{"compound": "tetragonal FeGa2Pt9", "space_group": "P4/mmm", "method": "r2SCAN meta-GGA", "iron 3d occupation number per atom": 6.3, "occupied Fe 3d band centre relative to EF [eV]": -4.21, "platinum 5d occupation number per atom": 8.9, "occupied Pt 5d band centre relative to EF [eV]": -3.54, "gallium 4s occupation number per atom": 1.3, "occupied Ga 4s band centre relative to EF [eV]": -6.86}
{"compound": "hexagonal AlY3", "space_group": "P63/mmc", "method": "r2SCAN meta-GGA", "unscreened Drude plasma energy [eV]": 2.62, "lowest principal unscreened plasma frequency [eV]": 2.41, "lowest plasmon energy ħω_pl [eV]": 12.53, "−ε1/ε2 at 633 nm": 0.09, "solar absorptivity of the opaque material [%]": 45, "T_vis of a 10 nm film [%]": 29}
{"compound": "monoclinic AlInSr", "space_group": "C2/m", "method": "r2SCAN meta-GGA", "shear modulus G [GPa]": 29.6, "Young's modulus [GPa]": 72.5, "Poisson's coefficient ν": 0.22, "mass density [g/cm^3]": 4.63, "inverse volume compressibility [GPa]": 43.5, "elastic anisotropy (universal index)": 0.27}
{"compound": "Y2Se3", "space_group": "Fddd", "system": "(103) surface, ending in Y2Se3 over Y2Se3, from the bulk band edges", "method": "r2SCAN+rVV10", "surface ionization potential [eV]": 5.55}
{"compound": "rhombohedral B2HfO6Sr", "space_group": "R-3", "system": "at 300 K", "method": "r2SCAN meta-GGA", "lattice contribution to the thermal conductivity [W/(m K)]": 5.0, "κ_lat without phonon-isotope scattering [W/(m K)]": 5.0, "phonon thermal conductivity for a grain size of 100 nm [W/(m K)]": 3.6, "lattice thermal diffusivity (D_lat) [mm²/s]": 2.2, "isochoric volumetric heat capacity [MJ/(m³ K)]": 2.22, "anharmonic linewidth/frequency (heat-capacity-weighted, %)": 2.0}
{"compound": "orthorhombic AlNb5", "space_group": "Cmmm", "system": "(110) facet", "method": "r2SCAN meta-GGA", "specific surface energy [J/m2]": 2.34}
{"compound": "tetragonal Nb3Zr5", "space_group": "P4/mmm", "method": "r2SCAN meta-GGA", "mass density [g/cm^3]": 7.257, "mean nearest-neighbour distance [angstrom]": 2.954, "lattice parameter a [angstrom]": 3.476, "unit cell dimension c [angstrom]": 13.92, "mean distance between the zirconium site and the 8 closest atoms [angstrom]": 3.046}
{"compound": "tetragonal FeGa2NiRh4", "space_group": "P4/mmm", "method": "r2SCAN meta-GGA", "magnetic moment per atom [Bohr magnetons per atom]": 0.79}
{"compound": "cubic Ba2NbO6W", "space_group": "Fm-3m", "system": "neutral Ba vacancy (VBa), Ba-rich", "method": "r2SCAN+U", "formation energy [eV]": 4.35}
{"compound": "tetragonal AlCoGa4", "space_group": "I4/mcm", "method": "r2SCAN meta-GGA", "energy below which phonons contribute half of the electrical resistivity at 77 K [meV]": 10}
{"compound": "tetragonal BaScSi", "space_group": "P4/nmm", "method": "mBEEF", "density of states within about 0.4 eV of the Fermi energy [states/eV per atom]": 0.772}
{"compound": "WSSe monolayer (Se side down)/Ni(100) interface", "method": "r2SCAN+rVV10", "rigid work of separation [J/m2]": 1.229, "interlayer distance [angstrom]": 2.224, "work function Φ of the contact [eV]": 5.055, "vacuum level shift on adding the 2D layer [eV]": -0.104}
{"compound": "C8H24AlGe2P", "space_group": "P-1", "method": "HSE06 hybrid DFT", "calculated bandgap energy [eV]": 4.93}
{"compound": "K2PO3F", "space_group": "Pnma", "method": "r2SCAN shifted to the HSE06 gap", "long-wavelength refractive index": 1.49, "high-frequency dielectric constant": 2.23, "real refractive index (589 nm)": 1.50, "long-wavelength refractive-index anisotropy": 0.022, "optical birefringence at 589 nm": 0.023, "Abbe number Vd": 83}
{"compound": "ZnVF5", "space_group": "P21/c", "method": "r2SCAN+U", "mean-field ordering temperature [K]": 2.0, "paramagnetic Curie temperature θp [K]": 2.0}
{"compound": "K2ThCu2S4", "space_group": "C2/m", "method": "r2SCAN meta-GGA", "lowest ω_opt(Γ) (< 0 if imaginary) [cm⁻¹]": 73.22}
{"compound": "tetragonal O2Zn", "space_group": "P42/mnm", "method": "r2SCAN meta-GGA", "remark": "doubtful", "density of states within about 0.2 eV of the Fermi energy [states/eV per atom]": 0.800}
{"compound": "tetragonal Ca7N2Sb3", "space_group": "I4/mmm", "method": "r2SCAN+rVV10", "imaginary dielectric function ε2 (interband only) at 0.5 eV": 17, "imaginary dielectric function ε2 (interband only) at 0.75 eV": 10, "imaginary dielectric function ε2 (interband only) at 1 eV": 3.1, "imaginary dielectric function ε2 (interband only) at 1.25 eV": 2.6, "imaginary dielectric function ε2 (interband only) at 1.5 eV": 0.68, "imaginary dielectric function ε2 (interband only) at 2 eV": 0.26}
{"compound": "orthorhombic CuLaZn3", "space_group": "Cmcm", "method": "r2SCAN meta-GGA", "imaginary dielectric function ε2 (interband only) at 0.5 eV": 123, "imaginary dielectric function ε2 (interband only) at 0.75 eV": 82, "imaginary dielectric function ε2 (interband only) at 1 eV": 46, "imaginary dielectric function ε2 (interband only) at 1.25 eV": 28, "imaginary dielectric function ε2 (interband only) at 1.5 eV": 19, "imaginary dielectric function ε2 (interband only) at 2 eV": 16}
{"compound": "orthorhombic CuO3Si", "space_group": "Pmma", "system": "-1.5% uniaxial strain along [010]", "method": "r2SCAN+D3(BJ)", "remark": "not the ground state; without LO-TO splitting", "highest optical phonon frequency at Γ [cm⁻¹]": 1094}
{"compound": "TaV2 Laves phase", "space_group": "Fd-3m", "method": "r2SCAN meta-GGA", "volume per atom [Å³/atom]": 14.9, "measured": "volume 15.29 Å³/atom (diffraction)"}
{"compound": "trigonal HfPtSSe3", "space_group": "P3m1", "method": "rVV10", "elastic stiffness constant C33 [GPa]": 36.86, "elastic stiffness constant C44 [GPa]": 12.47, "Hill-averaged Poisson ratio": 0.251}
{"compound": "SrAl2Ge2", "space_group": "I4/mmm", "method": "r2SCAN meta-GGA", "worst-axis resistivity scaling figure of merit ρ0 × λ [×10⁻¹⁶ Ω m²]": 55.2}
{"compound": "triclinic Na6Co(SO4)4·4H2O", "space_group": "P-1", "method": "HSE06 hybrid DFT", "calculated smallest direct gap [eV]": 5.11}